First-principles data

| Crystal | Symmetry | System | experiment | Functional | Result |
|---|---|---|---|---|---|
| tetragonal rutile tin dioxide (SnO2) | - | Pnnm before geometry optimization | linear thermal expansion coefficient 3.4 10⁻⁶/K (300 K, average over axes), linear thermal expansion coefficient 4 10⁻⁶/K (rutile, in the basal plane), linear thermal expansion coefficient 3.7 10⁻⁶/K (along c, 295 K), Grüneisen parameter 0.88, heat capacity 52.6 J/(mol K) (cassiterite, 298.15 K) | PBEsol | lowest Γ-point phonon frequency excluding acoustic modes (imaginary reported as negative) 102.8 1/cm; mean linear expansion coefficient α at 300 K 3.444 10⁻⁶/K; linear thermal expansion coefficient perpendicular to the c axis at 300 K 3.146 10⁻⁶/K; linear thermal expansivity along c at 300 K 4.041 10⁻⁶/K; mean Gruneisen parameter ⟨γ⟩ (300 K) 0.752; molar heat capacity at constant pressure and 300 K 56.61 J/(mol K) |
| LiBaBi | P6_3/mmc | - | - | PBEsol | lowest Γ-point phonon frequency excluding acoustic modes (imaginary reported as negative) 51.92 1/cm; mean linear expansion coefficient α at 300 K 14.19 10⁻⁶/K; linear thermal expansion coefficient perpendicular to the c axis at 300 K 24.48 10⁻⁶/K; linear thermal expansivity along c at 300 K -6.376 10⁻⁶/K; mean Gruneisen parameter ⟨γ⟩ (300 K) 1.022; molar heat capacity at constant pressure and 300 K 71.79 J/(mol K) |
| matlockite-type BaFCl | P4/nmm | - | - | PBEsol | lowest Γ-point phonon frequency excluding acoustic modes (imaginary reported as negative) 80.22 1/cm; mean linear expansion coefficient α at 300 K 21.90 10⁻⁶/K; linear thermal expansion coefficient perpendicular to the c axis at 300 K 25.95 10⁻⁶/K; linear thermal expansivity along c at 300 K 13.80 10⁻⁶/K; mean Gruneisen parameter ⟨γ⟩ (300 K) 1.817; molar heat capacity at constant pressure and 300 K 73.47 J/(mol K) |
| naquite (iron monosilicide) (FeSi) | - | pressurized to 16 GPa | FeSi (P213) at ambient pressure: linear thermal expansion coefficient 15.7 10⁻⁶/K (polycrystal, 273 K, dilatometry), heat capacity 47.8 J/(mol K) (298.16 K); FeSi (ε, P213) at ambient pressure: standard entropy 11 cal/(mol K) (298 K) | PET-OMAD-S (machine-learned potential) | lowest Γ-point phonon frequency excluding acoustic modes (imaginary reported as negative) 218.3 1/cm; mean linear expansion coefficient α at 300 K 6.466 10⁻⁶/K; mean Gruneisen parameter ⟨γ⟩ (300 K) 1.719; molar heat capacity at constant pressure and 300 K 40.78 J/(mol K); standard entropy at 298.15 K 35.34 J/(mol K) |
| L12 Ag3Au | - | - | - | PET-OMAD-S (machine-learned potential) | lowest Γ-point phonon frequency excluding acoustic modes (imaginary reported as negative) 104.0 1/cm; mean linear expansion coefficient α at 300 K 15.48 10⁻⁶/K; mean Gruneisen parameter ⟨γ⟩ (300 K) 2.353; molar heat capacity at constant pressure and 300 K 100.36 J/(mol K); standard entropy at 298.15 K 167.52 J/(mol K) |
| Li2RhAl | F-43m | - | - | PBEsol | lowest Γ-point phonon frequency excluding acoustic modes (imaginary reported as negative) 235.2 1/cm; mean linear expansion coefficient α at 300 K 13.33 10⁻⁶/K; mean Gruneisen parameter ⟨γ⟩ (300 K) 1.314; molar heat capacity at constant pressure and 300 K 85.84 J/(mol K); standard entropy at 298.15 K 91.68 J/(mol K) |
| B20 CoSi | P213 | at 1.5 GPa | CoSi (P213) at ambient pressure: linear thermal expansion coefficient 9.8 10⁻⁶/K (300 K, dilatometry), heat capacity 44.335 J/(mol K) (298.15 K), standard entropy 43.1 J/(mol K) | PET-OMAD-S (machine-learned potential) | lowest Γ-point phonon frequency excluding acoustic modes (imaginary reported as negative) 190.3 1/cm; mean linear expansion coefficient α at 300 K 8.535 10⁻⁶/K; mean Gruneisen parameter ⟨γ⟩ (300 K) 1.782; molar heat capacity at constant pressure and 300 K 42.82 J/(mol K); standard entropy at 298.15 K 40.70 J/(mol K) |
| MgZn2SSe2 | I-4m2 | - | - | PET-OMAD-S (machine-learned potential) | lowest Γ-point phonon frequency excluding acoustic modes (imaginary reported as negative) 60.30 1/cm; mean linear expansion coefficient α at 300 K 6.597 10⁻⁶/K; mean Gruneisen parameter ⟨γ⟩ (300 K) 0.691; molar heat capacity at constant pressure and 300 K 139.20 J/(mol K); standard entropy at 298.15 K 200.22 J/(mol K) |
| KLiTe | P4/nmm | - | - | PET-OMAD-S (machine-learned potential) | lowest Γ-point phonon frequency excluding acoustic modes (imaginary reported as negative) 66.65 1/cm; mean linear expansion coefficient α at 300 K 34.61 10⁻⁶/K; linear thermal expansion coefficient perpendicular to the c axis at 300 K 21.64 10⁻⁶/K; linear thermal expansivity along c at 300 K 60.54 10⁻⁶/K; mean Gruneisen parameter ⟨γ⟩ (300 K) 1.519; molar heat capacity at constant pressure and 300 K 73.89 J/(mol K) |
| AlB2-type TiB2 | P6/mmm | - | linear thermal expansion coefficient 8.1 10⁻⁶/K (commercial ceramic), linear thermal expansion coefficient 6.63 10⁻⁶/K (polycrystal, in the basal plane, 298 to 1023 K, high-temperature X-ray diffraction), linear thermal expansion coefficient 8.6 10⁻⁶/K (hexagonal, along c, 298 to 1273 K), heat capacity 44.15 J/(mol K) (298.15 K) | PET-OMAD-S (machine-learned potential) | lowest Γ-point phonon frequency excluding acoustic modes (imaginary reported as negative) 503.1 1/cm; mean linear expansion coefficient α at 300 K 5.774 10⁻⁶/K; linear thermal expansion coefficient perpendicular to the c axis at 300 K 2.242 10⁻⁶/K; linear thermal expansivity along c at 300 K 12.84 10⁻⁶/K; mean Gruneisen parameter ⟨γ⟩ (300 K) 1.422; molar heat capacity at constant pressure and 300 K 44.46 J/(mol K) |
| wurtzite boron phosphide (BP) | - | - | BP (F-43m): linear thermal expansion coefficient 2.9 10⁻⁶/K (293 K); BP (zincblende, F-43m): linear thermal expansion coefficient 3.65 10⁻⁶/K, heat capacity 30.25 J/(mol K) (298.15 K) | LDA | lowest Γ-point phonon frequency excluding acoustic modes (imaginary reported as negative) 213.0 1/cm; mean linear expansion coefficient α at 300 K 2.739 10⁻⁶/K; linear thermal expansion coefficient perpendicular to the c axis at 300 K 2.661 10⁻⁶/K; linear thermal expansivity along c at 300 K 2.895 10⁻⁶/K; mean Gruneisen parameter ⟨γ⟩ (300 K) 0.679; molar heat capacity at constant pressure and 300 K 29.12 J/(mol K) |
| CuAlTe2 | I-42d | - | linear thermal expansion coefficient 9.13 10⁻⁶/K (chalcopyrite, powder, 298 K, average over directions, (2a+c)/3, X-ray diffraction) | PBEsol | lowest Γ-point phonon frequency excluding acoustic modes (imaginary reported as negative) 54.88 1/cm; mean linear expansion coefficient α at 300 K 6.878 10⁻⁶/K; mean Gruneisen parameter ⟨γ⟩ (300 K) 0.825; molar heat capacity at constant pressure and 300 K 94.20 J/(mol K); standard entropy at 298.15 K 150.52 J/(mol K) |
| AuIn2 | Fm-3m | - | - | PBEsol | lowest Γ-point phonon frequency excluding acoustic modes (imaginary reported as negative) 118.8 1/cm; mean linear expansion coefficient α at 300 K 16.80 10⁻⁶/K; mean Gruneisen parameter ⟨γ⟩ (300 K) 2.038; molar heat capacity at constant pressure and 300 K 76.29 J/(mol K); standard entropy at 298.15 K 139.77 J/(mol K) |
| LiIrGa2 | Fm-3m | - | - | PBEsol | lowest Γ-point phonon frequency excluding acoustic modes (imaginary reported as negative) 149.1 1/cm; mean linear expansion coefficient α at 300 K 12.81 10⁻⁶/K; mean Gruneisen parameter ⟨γ⟩ (300 K) 1.914; molar heat capacity at constant pressure and 300 K 94.08 J/(mol K); standard entropy at 298.15 K 132.12 J/(mol K) |
| AlNi | R-3m | - | AlNi (B2 (CsCl type), Pm-3m): linear thermal expansion coefficient 15.1 10⁻⁶/K; AlNi (Pm-3m): linear thermal expansion coefficient 14.5 10⁻⁶/K (mean up to 600 C), heat capacity 10.984 cal/(mol K) (298 K) | PBEsol | lowest Γ-point phonon frequency excluding acoustic modes (imaginary reported as negative) 199.5 1/cm; mean linear expansion coefficient α at 300 K 12.45 10⁻⁶/K; linear thermal expansion coefficient perpendicular to the c axis at 300 K 14.54 10⁻⁶/K; linear thermal expansivity along c at 300 K 8.259 10⁻⁶/K; mean Gruneisen parameter ⟨γ⟩ (300 K) 1.872; molar heat capacity at constant pressure and 300 K 46.08 J/(mol K) |
| GaAl2N3 | P3m1 | - | - | PET-OMAD-S (machine-learned potential) | lowest Γ-point phonon frequency excluding acoustic modes (imaginary reported as negative) 144.0 1/cm; mean linear expansion coefficient α at 300 K 3.415 10⁻⁶/K; linear thermal expansion coefficient perpendicular to the c axis at 300 K 3.340 10⁻⁶/K; linear thermal expansivity along c at 300 K 3.565 10⁻⁶/K; mean Gruneisen parameter ⟨γ⟩ (300 K) 0.777; molar heat capacity at constant pressure and 300 K 97.86 J/(mol K) |
| CdHgS2 | P-4m2 | - | - | PET-OMAD-S (machine-learned potential) | lowest Γ-point phonon frequency excluding acoustic modes (imaginary reported as negative) 33.22 1/cm; mean linear expansion coefficient α at 300 K 2.993 10⁻⁶/K; mean Gruneisen parameter ⟨γ⟩ (300 K) 0.344; molar heat capacity at constant pressure and 300 K 93.48 J/(mol K); standard entropy at 298.15 K 162.16 J/(mol K) |
| ordered In0.5Al0.5P | P3m1 | - | - | PET-OMAD-S (machine-learned potential) | lowest Γ-point phonon frequency excluding acoustic modes (imaginary reported as negative) 69.61 1/cm; mean linear expansion coefficient α at 300 K 3.281 10⁻⁶/K; linear thermal expansion coefficient perpendicular to the c axis at 300 K 4.275 10⁻⁶/K; linear thermal expansivity along c at 300 K 1.294 10⁻⁶/K; mean Gruneisen parameter ⟨γ⟩ (300 K) 0.455; molar heat capacity at constant pressure and 300 K 43.60 J/(mol K) |
| K2PtC2 | P-3m1 | - | - | PBEsol | lowest Γ-point phonon frequency excluding acoustic modes (imaginary reported as negative) 54.40 1/cm; mean linear expansion coefficient α at 300 K 20.73 10⁻⁶/K; linear thermal expansion coefficient perpendicular to the c axis at 300 K 34.71 10⁻⁶/K; linear thermal expansivity along c at 300 K -7.239 10⁻⁶/K; mean Gruneisen parameter ⟨γ⟩ (300 K) 1.208; molar heat capacity at constant pressure and 300 K 105.25 J/(mol K) |
| MgCd2Se3 | P3m1 | - | - | PET-OMAD-S (machine-learned potential) | lowest Γ-point phonon frequency excluding acoustic modes (imaginary reported as negative) 29.63 1/cm; mean linear expansion coefficient α at 300 K 3.973 10⁻⁶/K; mean Gruneisen parameter ⟨γ⟩ (300 K) 0.409; molar heat capacity at constant pressure and 300 K 142.80 J/(mol K); standard entropy at 298.15 K 243.18 J/(mol K) |
| TaIrCu2 | P4/mmm | - | - | PBEsol | lowest Γ-point phonon frequency excluding acoustic modes (imaginary reported as negative) 124.8 1/cm; mean linear expansion coefficient α at 300 K 10.60 10⁻⁶/K; mean Gruneisen parameter ⟨γ⟩ (300 K) 2.345; molar heat capacity at constant pressure and 300 K 100.44 J/(mol K); standard entropy at 298.15 K 149.28 J/(mol K) |
| cadmium cyanamide (CdCN2) | R-3m | - | - | PET-OMAD-S (machine-learned potential) | lowest Γ-point phonon frequency excluding acoustic modes (imaginary reported as negative) 192.1 1/cm; mean linear expansion coefficient α at 300 K 10.00 10⁻⁶/K; linear thermal expansion coefficient perpendicular to the c axis at 300 K 8.184 10⁻⁶/K; linear thermal expansivity along c at 300 K 13.64 10⁻⁶/K; mean Gruneisen parameter ⟨γ⟩ (300 K) 1.136; molar heat capacity at constant pressure and 300 K 71.44 J/(mol K) |
| InAl3As4 | P-43m | - | - | PET-OMAD-S (machine-learned potential) | lowest Γ-point phonon frequency excluding acoustic modes (imaginary reported as negative) 56.75 1/cm; mean linear expansion coefficient α at 300 K 4.257 10⁻⁶/K; mean Gruneisen parameter ⟨γ⟩ (300 K) 0.521; molar heat capacity at constant pressure and 300 K 181.36 J/(mol K); standard entropy at 298.15 K 249.28 J/(mol K) |
| WC-type tantalum carbide (TaC) | - | - | TaC (Fm-3m): linear thermal expansion coefficient 6.7 10⁻⁶/K (ceramic, mean up to this temperature), heat capacity 36.8 J/(mol K) (298.15 K); TaC (NaCl type, Fm-3m): linear thermal expansion coefficient 6.6 10⁻⁶/K; TaC (fcc, Fm-3m): linear thermal expansion coefficient 6.3 10⁻⁶/K | PET-OMAD-S (machine-learned potential) | lowest Γ-point phonon frequency excluding acoustic modes (imaginary reported as negative) 445.1 1/cm; mean linear expansion coefficient α at 300 K 6.602 10⁻⁶/K; linear thermal expansion coefficient perpendicular to the c axis at 300 K 5.703 10⁻⁶/K; linear thermal expansivity along c at 300 K 8.400 10⁻⁶/K; mean Gruneisen parameter ⟨γ⟩ (300 K) 1.823; molar heat capacity at constant pressure and 300 K 39.96 J/(mol K) |
| In2AlAs3 | P3m1 | - | - | PET-OMAD-S (machine-learned potential) | lowest Γ-point phonon frequency excluding acoustic modes (imaginary reported as negative) 38.00 1/cm; mean linear expansion coefficient α at 300 K 5.805 10⁻⁶/K; linear thermal expansion coefficient perpendicular to the c axis at 300 K 7.276 10⁻⁶/K; linear thermal expansivity along c at 300 K 2.861 10⁻⁶/K; mean Gruneisen parameter ⟨γ⟩ (300 K) 0.677; molar heat capacity at constant pressure and 300 K 140.52 J/(mol K) |
| TaMo2 | I4/mmm | - | - | PBEsol | lowest Γ-point phonon frequency excluding acoustic modes (imaginary reported as negative) 168.3 1/cm; mean linear expansion coefficient α at 300 K 4.845 10⁻⁶/K; linear thermal expansion coefficient perpendicular to the c axis at 300 K 4.770 10⁻⁶/K; linear thermal expansivity along c at 300 K 4.994 10⁻⁶/K; mean Gruneisen parameter ⟨γ⟩ (300 K) 1.550; molar heat capacity at constant pressure and 300 K 71.10 J/(mol K) |
| GaBAs2 | P-4m2 | - | - | PBEsol | lowest Γ-point phonon frequency excluding acoustic modes (imaginary reported as negative) 64.83 1/cm; mean linear expansion coefficient α at 300 K 5.298 10⁻⁶/K; mean Gruneisen parameter ⟨γ⟩ (300 K) 0.787; molar heat capacity at constant pressure and 300 K 83.96 J/(mol K); standard entropy at 298.15 K 99.48 J/(mol K) |
| anti-CdCl2-type cesium oxide (Cs2O) | R-3m | pressurized to 3 GPa | Cs2O (R-3m) at ambient pressure: heat capacity 76 J/(mol K) (298 K) | PBEsol | lowest Γ-point phonon frequency excluding acoustic modes (imaginary reported as negative) 62.94 1/cm; mean linear expansion coefficient α at 300 K 19.05 10⁻⁶/K; linear thermal expansion coefficient perpendicular to the c axis at 300 K 41.77 10⁻⁶/K; linear thermal expansivity along c at 300 K -26.39 10⁻⁶/K; mean Gruneisen parameter ⟨γ⟩ (300 K) 1.230; molar heat capacity at constant pressure and 300 K 73.23 J/(mol K) |
| thallium bismuth sulfide (TlBiS2) | R-3m | - | - | PBEsol | lowest Γ-point phonon frequency excluding acoustic modes (imaginary reported as negative) 42.87 1/cm; mean linear expansion coefficient α at 300 K 19.38 10⁻⁶/K; mean Gruneisen parameter ⟨γ⟩ (300 K) 1.807; molar heat capacity at constant pressure and 300 K 99.36 J/(mol K); standard entropy at 298.15 K 179.08 J/(mol K) |
| rutile GeO2 | P42/mnm | - | linear thermal expansion coefficient 4.51 10⁻⁶/K (tetragonal, 300 K, directional average), linear thermal expansion coefficient 7.01 10⁻⁶/K (tetragonal, in the basal plane, 300 K), linear thermal expansion coefficient 1.61 10⁻⁶/K (tetragonal, along c, 300 K), Grüneisen parameter 1.166 (rutile, 293 K, thermal, from Hill average bulk modulus, ultrasonic pulse), heat capacity 50.166 J/(mol K) (crII, 298.15 K) | PET-OMAD-S (machine-learned potential) | lowest Γ-point phonon frequency excluding acoustic modes (imaginary reported as negative) 125.3 1/cm; mean linear expansion coefficient α at 300 K 5.369 10⁻⁶/K; linear thermal expansion coefficient perpendicular to the c axis at 300 K 6.975 10⁻⁶/K; linear thermal expansivity along c at 300 K 2.156 10⁻⁶/K; mean Gruneisen parameter ⟨γ⟩ (300 K) 1.162; molar heat capacity at constant pressure and 300 K 52.50 J/(mol K) |
| barium triselenide (BaSe3) | P-42_1m | - | - | PBEsol | lowest Γ-point phonon frequency excluding acoustic modes (imaginary reported as negative) 59.12 1/cm; mean linear expansion coefficient α at 300 K 21.00 10⁻⁶/K; mean Gruneisen parameter ⟨γ⟩ (300 K) 1.508; molar heat capacity at constant pressure and 300 K 99.44 J/(mol K); standard entropy at 298.15 K 173.20 J/(mol K) |
| half-Heusler LuNiSb | - | - | - | PBEsol | lowest Γ-point phonon frequency excluding acoustic modes (imaginary reported as negative) 161.1 1/cm; mean linear expansion coefficient α at 300 K 10.28 10⁻⁶/K; mean Gruneisen parameter ⟨γ⟩ (300 K) 1.647; molar heat capacity at constant pressure and 300 K 72.69 J/(mol K); standard entropy at 298.15 K 107.07 J/(mol K) |